The ionization energy of nitrogen is 14.53 eV. Technetium has an ionization energy of 7.12 eV. Tables give the ionization energy of argon as 15.76 eV. In the gas phase, ruthenium has an ionization energy of 7.36 eV as a free atom.